crystal	symmetry	case	method	result	expt.
triclinic TiRbBr$_{3}$(001) surface	P$\bar{1}$	outermost layer RbBr, subsurface 2 Br	r2SCAN+U+rVV10	surface relaxation Δz of the outer Br atoms (relative to the slab center, outward positive) 0.03 Å; surface relaxation Δz of the outer Rb atoms (relative to the slab center, outward positive) -0.37 Å	-
Na2SrCaCl6	R3	-	r2SCAN+rVV10	density of states effective mass for electrons 0.43 m_e; N$_{c}$ at 300 K 7.1e+18 cm^-3; energy separation between the two lowest conduction bands 0.97 eV; effective mass (holes) 6.8 m_e; density of states effective mass of holes 5.8 m_e; valence band effective density of states N$_{v}$ at 300 K 3.5e+20 cm^-3	-
chalcostibite CuSbS$_{2}$	-	+1.2% isotropic strain within the (100) plane	DFT (PBEsol)	volume 20.3 Å^3/atom	unstrained CuSbS2 (Pnma): volume = 20.70 Å³/atom (diffraction)
monoclinic CsTaOBr4	C2	-	TASK	CBM effective mass 3.32 m_e	-